According to HSE06, CsSc2F7 (Cmmm) has a calculated band gap of 7.93 eV.

At the PBEsol+DMFT level, W2NbC2Si (Cm) shows a calculated band gap of 0.00 eV.

According to rev-vdW-DF2, MoSi (P213) has a calculated band gap of 0.00 eV.

At the r²SCAN level, sodium magnesium phosphide (NaMg4P3) (R-3m) shows a calculated band gap of 1.73 eV.

At the HSE06 level, a random solid solution of Ti0.897Zr0.103S2 (P-3m1) shows a calculated band gap of 0.75 eV.

According to HSE06, radium iron neptunium oxide (Ra2FeNpO6) (I4/mmm) has a calculated band gap of 1.85 eV.

According to r²SCAN, bismuth titanium oxide (Bi2Ti2O7) (P2_1) has a calculated band gap of 2.93 eV. In the lab, Bi2Ti2O7 (Fd-3m) shows a band gap of 3.0 eV.

At the HSE06 level, the (10-10) surface of scandium zinc gallium germanide (Sc3ZnGa3Ge2) (P-62m) (17.6 Å thin film) shows a calculated band gap of 0.00 eV.

According to GLLB-SC, Hf2TiSiC4 (P3m1) has a calculated band gap of 1.86 eV.

According to HSE06, silver indium fluoride (AgIn2F7) (R-3m) (ε_[0001] = -1.5%, uniaxial) has a calculated band gap of 2.76 eV.

According to CAM-B3LYP, Tl4Nb2S11 (P-1) (on the r2SCAN+rVV10 structure) has a calculated band gap of 4.51 eV.

At the r²SCAN level, Co3GaSn2 (P6/mmm) shows a calculated band gap of 0.00 eV.

At the OFR2 level, TaTiRu2 intermetallic (Pmma) ((010)-plane biaxial strain: +1.5%, cell clamped out of plane) shows a calculated band gap of 0.00 eV.

According to HSE06, GaCmO3 (Pnma) has a calculated band gap of 4.88 eV.

According to HSE06, chromium bismuth oxide (CrBiO3) (Pm-3m) has a calculated band gap of 1.39 eV. When CrBiO3 (C2/c) is measured, the band gap is 2.7 eV (approximate value).

At the MS-PBEl level, Cu2GaMnSe4 (I-42m) shows a calculated band gap of 0.00 eV.

At the r²SCAN level, titanium ruthenium oxide (TiRu2O6) (P-42_1m) shows a calculated band gap of 0.00 eV.

According to r²SCAN, the (010) surface of BaIn2Ga (Amm2) (10.1 Å film) has a calculated band gap of 0.00 eV.

According to HSE06, lutetium gallium oxide (Lu3Ga5O12) (Ia-3d) has a calculated band gap of 5.21 eV. Experiment gives it an optical gap of 5.53 eV (295 K, absorption onset).

According to GW (G0W0 from r2SCAN), Ga2AlBP4 (P-42m) (constrained to the Ga2AlBAs4 lattice) has a calculated band gap of 1.50 eV.

According to SCAN+rVV10, Mg2SnGeP4 (I-4) has a calculated band gap of 1.83 eV.

According to HSE06, In3P2Sb (I-4m2) (at 3 GPa) has a calculated band gap of 0.86 eV.

At the HSE06 level, Na2BiSbSe4 (I-4m2) shows a calculated band gap of 0.34 eV.

At the r²SCAN level, potassium barium iridium oxide (K2BaIrO4) (I-4m2) (under biaxial strain of -2% in the (001) plane) shows a calculated band gap of 0.93 eV.